{"formula": "Rh2O3(II)-type iron sesquioxide", "xc": "DFT (PBEsol)", "remark": "doubtful", "volume [Å3/atom]": 8.2, "measured": "Fe2O3 (R-3c): volume 10.06 Å³/atom (diffraction)"}
{"formula": "B11 TiAg", "sg": "#129", "xc": "DFT (r2SCAN)", "cell length a [Å]": 2.898, "cell length c [Å]": 8.156, "mass per unit volume [g/cm3]": 7.548, "mean nearest-neighbour distance [Å]": 2.843, "shortest bond length from Ti to its first coordination sphere [Å]": 2.788, "longest Ti–X distance (X = first-shell neighbor) [Å]": 2.931, "measured": "a = 2.903 Å"}
{"formula": "indium orthoarsenate (InAsO4)", "sg": "#141", "case": "600 K", "xc": "DFT (r2SCAN)", "50% thermal conductivity accumulation frequency at 100 nm grain size [cm^-1]": 89, "90% thermal conductivity accumulation frequency at 100 nm grain size [cm^-1]": 257}
{"formula": "NaCl-type gadolinium monotelluride", "xc": "DFT (PBEsol)", "intrinsic resistivity at 300 K [μΩ-cm]": 31.0, "measured": "resistivity 700 μΩ cm (cubic)"}
{"formula": "Cs2KCoF6(110) surface", "sg": "#71", "case": "KCoF4-terminated, with F beneath, from the bulk band edges", "xc": "r2SCAN+U", "valence band maximum below the vacuum level [eV]": 7.13}
{"formula": "type-IV clathrate Si", "sg": "P6/mmm", "xc": "DFT (r2SCAN)", "basal-plane hole effective mass [m_0]": 0.31, "hole mass parallel to the c-axis [m_0]": 4.2, "measured": "Si (Fd-3m): hole mass 0.52 m_e, hole mass 0.49 m_e (300 K)"}
{"formula": "Al(SO4)F", "sg": "#15", "xc": "DFT (r2SCAN)", "Al 3p PDOS per atom integrated over occupied states": 0.7, "normalized first moment of the occupied Al 3p projected density of states about the VBM [eV]": -6.46, "S 3p PDOS per atom integrated over occupied states": 1.2, "normalized first moment of the occupied S 3p projected density of states about the VBM [eV]": -6.64, "O 2p PDOS per atom integrated over occupied states": 4.9, "normalized first moment of the occupied O 2p projected density of states about the VBM [eV]": -3.16}
{"formula": "LaRu2", "sg": "#194", "xc": "DFT (r2SCAN)", "nearest-neighbour spacing d(Ru–Ru) [Å]": 2.62, "distance between the nearest lanthanum and ruthenium atoms [Å]": 3.13}
{"formula": "Cu3GaAl2Se6", "sg": "#5", "case": "V(Al) defect, 2a site (0, 0.5, 0), most favorable growth conditions for the defect", "xc": "r2SCAN with HSE06 band edges", "remark": "further charges may be stable", "defect formation energy at the valence band maximum (q = -2) [eV]": 3.44, "defect formation energy at the valence band maximum (q = -3) [eV]": 4.29}
{"formula": "NiMn2Ti3(PO4)6", "sg": "#146", "xc": "hybrid DFT (HSE06)", "max abs(m) in Mn atomic spheres [μB]": 4.36, "max abs(m) in Ni atomic spheres [μB]": 1.75}
{"formula": "K2TlInTe4", "sg": "#121", "xc": "hybrid DFT (HSE06)", "calculated band-gap energy [eV]": 1.06}
{"formula": "SrFe2(SO3)4", "sg": "#10", "case": "600 K", "xc": "r2SCAN+U", "50% thermal conductivity accumulation frequency at 100 nm grain size [cm^-1]": 61, "90% thermal conductivity accumulation frequency at 100 nm grain size [cm^-1]": 245}
{"formula": "Nb2Pd8Ga", "sg": "#71", "xc": "DFT (r2SCAN)", "unsigned quadrupole coupling constant (QCC) of Ga [MHz]": 22.0, "highest NQR transition frequency for Ga [MHz]": 12.3}
{"formula": "amorphous N22Ni60Si9W9", "xc": "DFT (r2SCAN)", "remark": "a learned potential made the glass; not converged", "300 K thermopower [μV K⁻¹]": 3.0}
{"formula": "LiCeCuS3", "sg": "#11", "xc": "r2SCAN shifted to the HSE06 gap", "calculated onset–gap separation (E_onset − E_gap) [eV]": 0.09, "photon energy hν at the 10 per micron onset of direct absorption [eV]": 1.36, "direct optical absorption coefficient α at λ = 589 nm [per μm]": 36, "ideal PCE at 0.5 μm absorber thickness (direct transitions only) [%]": 29.9}
{"formula": "β-gallia", "sg": "#12", "case": "Pt(i) migration, charge state +2", "xc": "DFT (r2SCAN)", "E_mig along [0 1 0] [eV]": 1.21, "upper-bound migration barrier for 2D percolation within the (2 0 -1) plane [eV]": 2.22, "upper limit of the migration energy for three-dimensional diffusion [eV]": 2.54}
{"formula": "cubic strontium disilicide", "xc": "HSE06+SOC", "S (undoped, 300 K) [μV K⁻¹]": 110, "S (undoped, 600 K) [μV K⁻¹]": 93, "S (undoped, 900 K) [μV K⁻¹]": 85}
{"formula": "TiMnTe4", "sg": "#164", "case": "strained +1.5% in shear between [11-20] and [0001]", "xc": "r2SCAN+rVV10", "density of states N(E) averaged over approximately E_F ± 0.2 eV [states/eV per atom]": 0.489, "spin polarisation in the vicinity of the Fermi level [%]": 53.37, "largest local magnetic moment (spin contribution) [μB]": 3.620, "E_strain [meV/atom]": 0.201, "τ [GPa]": 0.165}
{"formula": "CaCuSeF", "sg": "#129", "xc": "DFT (r2SCAN)", "vibrational frequency with the highest IR intensity [cm^-1]": 254, "integrated IR intensity (strongest peak) [km/mol]": 480, "total integrated IR intensity [km/mol]": 1262, "ω_LO,max [cm^-1]": 431}
{"formula": "FeSb4O12", "sg": "#1", "xc": "r2SCAN+U", "second-order elastic constant C44 [GPa]": 59.1, "second-order elastic constant C55 [GPa]": 56.3, "second-order elastic constant C66 [GPa]": 121, "second-order elastic constant C14 [GPa]": 12.7, "second-order elastic constant C15 [GPa]": 3.1, "second-order elastic constant C16 [GPa]": -6.4}
{"formula": "Mg5Rh6Cu", "sg": "#12", "case": "Au(Rh) defect (next to 2 Cu, 6 Mg and 6 Rh), 1/12 substitution", "xc": "DFT (r2SCAN)", "substitution energy E_sub [eV]": -0.73}
{"formula": "MgIrAgZn", "sg": "F-43m", "xc": "DFT (r2SCAN)", "Fermi-level DOS projected onto Ir 5d orbitals (per eV per Ir atom)": 0.48, "Fermi-level DOS projected onto Ag 4d orbitals (per eV per Ag atom)": 0.067, "Fermi-level DOS projected onto Zn 3d orbitals (per eV per Zn atom)": 0.010}
{"formula": "CaPd4O8", "sg": "#166", "xc": "DFT (PBEsol)", "volume [Å3/atom]": 13.9}
{"formula": "Cu2HgSiTe4", "sg": "#31", "case": "temperature: 600, bands: hse06, carriers: holes, doping: 19", "xc": "strained cells' stresses (r2SCAN+rVV10)", "AMSET input longitudinal modulus [GPa]": 88}
{"formula": "AgZnGaTe3", "sg": "#8", "case": "V(Zn) defect, in the growth limit that most favours this defect", "xc": "r2SCAN+rVV10 with HSE06 band edges", "remark": "further charges may be stable", "defect formation energy at the valence band maximum (q = -1) [eV]": 0.85, "defect formation energy at the valence band maximum (q = -2) [eV]": 1.15}
{"formula": "SrCaB2O5", "sg": "#61", "xc": "DFT (r2SCAN)", "second-order elastic constant C44 [GPa]": 31.1, "second-order elastic constant C55 [GPa]": 25.6, "second-order elastic constant C66 [GPa]": 46.1}
{"formula": "I4/mcm Ba3SiO5(112) on Pnnm InS(100)", "xc": "r2SCAN+rVV10", "W_sep [J/m^2]": 0.48, "smallest cross-interface atomic separation [Å]": 2.01, "dipole-induced potential shift at the interface [eV]": -2.46}
{"formula": "Fr2RbH3", "sg": "#139", "xc": "r2SCAN+rVV10 shifted to the HSE06 gap", "long-wavelength refractive index": 1.76, "optical dielectric constant": 3.09, "index of refraction n for 589 nm light": 1.83, "Δn (long-wavelength limit)": 0.010, "optical anisotropy Δn (589 nm)": 0.015, "Abbe number V_d": 11}
{"formula": "In12Ga4Ir2O15", "sg": "#34", "case": "V(Ga) defect, 4c site (0.22, 0.75, 0.49)", "xc": "r2SCAN with HSE06 band edges", "remark": "further charges may be stable; By its imaginary polar vibration the perfect crystal would distort at 0 K, and these numbers are for the undistorted form", "E(1−/2−) - E_VBM [eV]": 0.40, "E_CBM - E(1−/2−) [eV]": 1.99, "E(2−/3−) - E_VBM [eV]": 0.60, "E_CBM - E(2−/3−) [eV]": 1.79}
{"formula": "CaPbMnBr6", "sg": "#163", "xc": "r2SCAN+U+rVV10", "net magnetic moment μ [μ_B/atom]": 0.00}
{"formula": "HfCuAs2", "sg": "#129", "xc": "DFT (r2SCAN)", "imaginary part of the dielectric constant due to interband transitions at 3 eV": 14, "imaginary part of the dielectric constant due to interband transitions at 5 eV": 10}
{"formula": "La3Pt4Ge2", "sg": "#12", "xc": "DFT (r2SCAN)", "Fermi-level DOS projected onto La 5d orbitals (per eV per La atom)": 0.49, "Fermi-level DOS projected onto La 4f orbitals (per eV per La atom)": 0.088, "Fermi-level DOS projected onto Pt 5d orbitals (per eV per Pt atom)": 0.28, "Fermi-level DOS projected onto Ge 4s orbitals (per eV per Ge atom)": 0.040, "Fermi-level DOS projected onto Ge 4p orbitals (per eV per Ge atom)": 0.78}